First-principles data

At the DFT (PBEsol) level, Co<sub>4</sub>NiPtGa<sub>6</sub> (space group I4/mmm) (under an applied pressure of 15 GPa) shows a lowest optical phonon frequency at Γ (imaginary shown as negative) of 85.79 1/cm.
At the r²SCAN with spin–orbit coupling level, Zn<sub>2</sub>Pt<sub>3</sub>O<sub>8</sub> (space group C2/m) shows an intrinsic σ/τ along the most conductive axis at 900 K of 0.0016 ×10¹⁸ per Ω m s, a relaxation-time-normalized conductivity at 900 K (undoped, second-highest principal value) of 0.00054 ×10¹⁸ per Ω m s and a σ<sub>3</sub>/τ (undoped, 900 K) of 0.00049 ×10¹⁸ per Ω m s.
According to r²SCAN with HSE06 band edges, F on O's site in Al11O15N (space group P1) (site 1a at 0.5 1.0 0.25, in the growth that favours it most) (remark: further charges may be stable) has a formation energy (E<sub>F</sub> = E<sub>g</sub>/2) of -0.28 eV.
At the r²SCAN+rVV10 level, BaCeAlS<sub>4</sub> (space group P2<sub>1</sub>/m) shows a principal component of the electric field gradient at the barium site of -6.29 ×10²¹ V/m², a quadrupole asymmetry parameter for barium of 0.34, an unsigned quadrupole coupling constant (QCC) of Ba of 35.9 MHz, a highest nuclear quadrupole resonance frequency of barium of 18.3 MHz, a principal component of the electric field gradient at the aluminum site of -0.61 ×10²¹ V/m² and a quadrupole asymmetry parameter for aluminum of 0.60.
According to r²SCAN+rVV10 with HSE06 band edges, P replacing S in 3R-molybdenum(IV) sulfide (3a position (0, 0, 0.42), optimal growth conditions for forming this defect) has a formation energy (E<sub>F</sub> = E<sub>g</sub>/2) of 0.64 eV.
According to r²SCAN+U, Ca<sub>5</sub>CoO<sub>6</sub> (space group C2/m) has an energy above the hull (EAH) of 39 meV atom⁻¹ and a theoretical density of 3.77 g/cc.
According to r²SCAN+rVV10 with HSE06 band edges, a film of monoclinic Gd<sub>3</sub>BiO<sub>3</sub> (100) on cubic TiCoSb (110) (remark: 4f levels left out) has a VBO (Gd<sub>3</sub>BiO<sub>3</sub> − TiCoSb) of 0.96 eV and a CBO (Gd<sub>3</sub>BiO<sub>3</sub> − TiCoSb) of 0.19 eV.
At the r²SCAN with HSE06 band edges level, F on O's site in fergusonite LaNbO4 (space group C2/c) (site 8f at 0.15 0.29 0.66) shows a number of unpaired electrons per defect of charge +1 of 0.00, a number of unpaired electrons per defect of charge 0 of 1 and a number of unpaired electrons per defect of charge -1 of 0.00.
According to r²SCAN+rVV10, C<sub>12</sub>H<sub>9</sub>MnO<sub>3</sub>S (space group P2<sub>1</sub>/m) has an energy above the hull (EAH) of 289 meV atom⁻¹, an E<sub>coh</sub> of 5.15 eV/atom and a theoretical density of 1.73 g/cc.
According to r²SCAN+rVV10, K<sub>4</sub>H<sub>3</sub>Br (space group P-3m1) has a volume per atom of 26 Å³/atom.
According to r2SCAN meta-GGA, BiCuO2 (space group C2/m) has an α<sub>e</sub> of 1.62, a binding energy of the electron polaron of 54 meV, an e⁻ polaron eff. mass of 0.53 mₑ, a Frohlich coupling strength for holes of 4.53, a binding energy of the hole polaron of 156 meV and a mean polar LO phonon energy of 33 meV.
Experimentally, unstrained In2S3 (R-3c) has a volume of 21.83 Å³/atom (diffraction). According to PET-MAD-S 1.6+D3(BJ) (machine-learned potential), corundum-type indium sulphide ((10-10) plane strained biaxially by +1%) has a volume per atom of 22 Å³/atom.
At the r2SCAN meta-GGA level, MgAg<sub>4</sub>Sb (space group C2/m) shows an absorption cross section per unit volume of a small sphere in water from 400 to 700 nm of 15 μm²/μm³ and an absorption cross section per unit volume of a small sphere in water from 700 to 1350 nm of 2.8 μm²/μm³.
According to r²SCAN+rVV10 with HSE06 band edges, a vacant Tl site in thallium bismuth disulfide (space group R-3m) (growth conditions giving the lowest defect formation energy) has an energy of formation for net charge +1 with the electron chemical potential at the VBM of 1.30 eV, an energy of formation for net charge 0 with the electron chemical potential at the VBM of 0.53 eV and an energy of formation for net charge -1 with the electron chemical potential at the VBM of 0.53 eV.
According to DFT (PBEsol), Sb replacing As in Nb<sub>3</sub>AsSe<sub>3</sub> (space group P6<sub>3</sub>/m) (site fraction 1/4) has a DOS within ~0.4 eV of E<sub>F</sub> of 0.449 states/eV per atom.
At the HSE06 with spin–orbit coupling level, electrons as charge carriers in Ca<sub>2</sub>ZrO<sub>4</sub> (space group Pbam) shows a peak thermoelectric power factor per relaxation time at room temperature for a thermopower magnitude of 100 μV/K or more of 5.3 ×10¹⁰ W/(m K² s).
At the HSE06+D3 level, TeSeO<sub>4</sub> (space group P4<sub>2</sub>/n) shows a net magnetic moment μ of 0.0 μB per atom.
At the r²SCAN with HSE06 band edges level, Ga replacing Y in C-type yttrium(III) oxide (site at 0 0 0, multiplicity 8, Wyckoff letter a) shows an emission FWHM at room temperature for hole capture in charge state -2 of 0.69 eV.
According to r²SCAN+rVV10, the C49 ZrSi<sub>2</sub> (021)/hexagonal Be (10-10) interface has a work of separation of 2.33 J/m2, a shortest film–substrate distance of 2.10 Å and a V<sub>CPD</sub> of 0.27 eV.
At the r²SCAN+rVV10 level, the rhombohedral SnSb<sub>2</sub>Te<sub>4</sub> (0001)/hexagonal MoSe<sub>2</sub> (0001) interface shows a work of separation of 0.270 J/m2, a shortest film–substrate distance of 3.65 Å and an interface dipole of -0.0523 eV.
At the r²SCAN+rVV10 level, La6TeSe2S3 (space group C2/m) shows a L* value of 55, a CIELAB a* of 24, a b* of 15 and a C* (CIELAB color) of 29.
According to r2SCAN meta-GGA, the (3 3 1) Heusler Ni<sub>2</sub>MnGe surface (space group Fm-3m) (remark: perhaps lowered by a distortion) has a specific surface energy of 1.5 J/m2.
At the r2SCAN meta-GGA level, Zr3Cu4Si4 (space group Immm) shows a mean imaginary part of the interband dielectric function from 800 to 2500 nm of 23.
According to r2SCAN meta-GGA, U<sub>2</sub>Mo<sub>3</sub>Si<sub>4</sub> (space group P2<sub>1</sub>/c) has a Si–Si nearest-neighbor distance of 2.51 Å, a shortest Mo–Si distance of 2.53 Å and a shortest U–Si distance of 2.82 Å.
At the SevenNet-l3i5 (machine-learned potential) level, SrNbPS2 (space group P4/mmm) shows a K<sub>0</sub> of 84 GPa.
According to r²SCAN+U+rVV10, Ga<sub>2</sub>VI<sub>8</sub> (space group C2/m) has an energy offset ΔE to the next same-spin valence band of 0.03 eV.
At the r2SCAN meta-GGA level, Ag<sub>2</sub>CrSi (space group P4/nmm) (remark: the magnetic order is undecided) shows a net magnetic moment μ of 0.1 μB per atom.
In experiments on In2O3 (Ia-3), the surface electron affinity is 4.3 eV. According to HSE06 hybrid DFT, the (0001) corundum-type indium sesquioxide surface (space group R-3c) (4.9 Å thin film) has a surface EA of 3.7 eV.
At the r²SCAN with HSE06 band edges level, Al replacing Zn in ordered Cd<sub>0.75</sub>Zn<sub>0.25</sub>O (space group Pmn2<sub>1</sub>) (growth conditions giving the lowest defect formation energy) (remark: further charges may be stable; Its formation energy is below zero at every Fermi level, so either the crystal takes up this defect in bulk, or a competing phase that would limit it isn't listed) shows an energy of formation for net charge +1 with the electron chemical potential at the VBM of -2.24 eV.
According to r2SCAN meta-GGA, La2CoSi3 (space group Fmmm) has a principal component of the electric field gradient at the cobalt site of -8.09 ×10²¹ V/m², a quadrupole asymmetry parameter for cobalt of 0.83, an unsigned quadrupole coupling constant (QCC) of Co of 82.1 MHz and a highest nuclear quadrupole resonance frequency of cobalt of 16.3 MHz.
According to HSE06 hybrid DFT, F replacing S in InSiS<sub>3</sub> (space group C2/m) (4i Wyckoff site with reduced coordinates (0.31, 0, 0.11)) (remark: further charges may be stable) has a trap level E<sub>t</sub> − E<sub>v</sub> (+1/−1) of 1.88 eV and a trap depth E<sub>c</sub> − E<sub>t</sub> (+1/−1) of 0.41 eV.
According to r2SCAN meta-GGA, Nb4O5 (space group P42/nmc) has a theoretical density of 7.02 g/cc, an energy relative to the most stable decomposition products of 14 meV atom⁻¹ and an E<sub>coh</sub> of 6.85 eV/atom.